We ran DFT (PBE) on B$_7$Ni$_6$Ta$_2$ in P$\bar{3}$ and found that its volume is 9.3 Å³/atom.

We ran DFT (PBE) on Li$_2$Pd$_2$Sb in R$\bar{3}$m and found that its volume is 16.1 Å³/atom.

When B2 FNa is calculated with DFT (r2SCAN), the volume is 10.9 Å³/atom. Experiment gives FNa (Fm-3m) a volume of 12.44 Å³/atom (303 K, diffraction).

When GeB2O3F2 in P31m is calculated with DFT (r2SCAN), the volume is 9.9 Å³/atom.

We ran PET-OMAD-S (machine-learned potential) on zinc-blende AlAs in F-43m and found that its volume is 22.9 Å³/atom. As measured, AlAs (F-43m) has a volume of 22.67 Å³/atom (diffraction).

When ClCsI in I4/mmm is calculated with r2SCAN+rVV10, the volume is 43.8 Å³/atom.

When InPS$_4$ in Cmcm is calculated with optB86b-vdW, the volume is 23.6 Å³/atom. In the lab, InPS4 (I-4) shows a volume of 23.87 Å³/atom (diffraction).

When tetragonal Cu2DySi2 in I4/mmm is calculated with DFT (r2SCAN), the volume is 15.5 Å³/atom.

We ran r2SCAN+rVV10 on Br$_2$C$_2$LuY in Cm and found that its volume is 20.7 Å³/atom.

When zinc-blende InP in F-43m (-1.5% biaxial strain in the (001) plane) is calculated with DFT (PBEsol), the volume is 25.1 Å³/atom. When unstrained InP (F-43m) is measured, the volume is 25.27 Å³/atom (diffraction).

We ran DFT (PBE) on scheelite-type LuO$_4$V in I4$_1$/a and found that its volume is 11.5 Å³/atom. As measured, LuO4V (I41/amd) has a volume of 12.80 Å³/atom (298 K, diffraction).

We ran MACE-MPA-0 (machine-learned potential) on AgAl$_3$ in I4/mmm and found that its volume is 16.9 Å³/atom.

We ran DFT (r2SCAN) on Al$_5$Ni$_2$Tb in Immm and found that its volume is 16.1 Å³/atom.

When AlO$_4$P in I$\bar{4}$ is calculated with DFT (r2SCAN), the volume is 15.3 Å³/atom. Experimentally, it has a volume of 12.94 Å³/atom (diffraction).

When KNaS$_2$Te in Pmn2$_1$ is calculated with DFT (r2SCAN), the volume is 27.7 Å³/atom.

We ran r2SCANh on orthorhombic Y2TiO5 in Pnma and found that its volume is 13.3 Å³/atom.

When Ca$_2$MoO$_8$W in I$\bar{4}$ is calculated with DFT (PBEsol), the volume is 12.8 Å³/atom.

When O$_{12}$Ra$_4$Si$_3$Ti in P1 is calculated with hybrid DFT (HSE06), the volume is 17.7 Å³/atom.

We ran TPSS on wurtzite InN in P63mc (at 4.5 GPa) and found that its volume is 15.5 Å³/atom. Experiment gives InN (P63mc) at ambient pressure a volume of 15.39 Å³/atom (diffraction).

When As$_2$CdO$_6$ in P$\bar{3}$1m is calculated with DFT (r2SCAN), the volume is 11.1 Å³/atom. Experiment gives it a volume of 10.91 Å³/atom (293 K, diffraction).

We ran DFT (r2SCAN) on LiNaSb$_2$Sn$_2$ in P$\bar{3}$m1 and found that its volume is 30.1 Å³/atom.

We ran r2SCAN+rVV10 on CaNNbO$_2$ in Cc and found that its volume is 12.6 Å³/atom.

We ran DFT (PBEsol) on CGe in R$\bar{3}$m (biaxially strained by -1.2% in the (0001) plane) and found that its volume is 12.0 Å³/atom.

We ran MACE-MPA-0 (machine-learned potential) on Cl$_6$PbRb$_2$ in Fm$\bar{3}$m and found that its volume is 33.2 Å³/atom. Measurements on it find a volume of 29.63 Å³/atom (diffraction).

We ran DFT (r2SCAN) on CTi in P6$_3$/mmc and found that its volume is 10.2 Å³/atom. As measured, CTi (Fm-3m) has a volume of 10.13 Å³/atom (diffraction).

We ran DFT (r2SCAN) on ordered AlP$_{0.5}$As$_{0.5}$ in P3m1 (biaxially strained by +1.2% in the (11$\bar{2}$0) plane) and found that its volume is 22.1 Å³/atom.

We ran DFT (r2SCAN) on Cu2ZnTcO6 in P-1 and found that its volume is 11.3 Å³/atom.

When ordered AlSb$_{0.75}$As$_{0.25}$ in P$\bar{4}$3m is calculated with PET-OMAD-S (machine-learned potential), the volume is 27.5 Å³/atom.

When Heusler Pd$_2$SnY is calculated with DFT (PBE), the volume is 19.6 Å³/atom. As measured, it has a volume of 18.96 Å³/atom (diffraction).

When Re$_3$Ta$_2$ in R$\bar{3}$m is calculated with PET-OMat-S (machine-learned potential), the volume is 16.2 Å³/atom.

When CdO in Fm$\bar{3}$m (biaxially strained by +0.75% in the (111) plane) is calculated with SevenNet-0 (machine-learned potential), the volume is 13.8 Å³/atom. When unstrained CdO (Fm-3m) is measured, the volume is 12.94 Å³/atom (diffraction).

We ran DFT (r2SCAN) on PtCu3 in Pm-3m (+1.5% biaxial strain in the (111) plane) and found that its volume is 12.7 Å³/atom.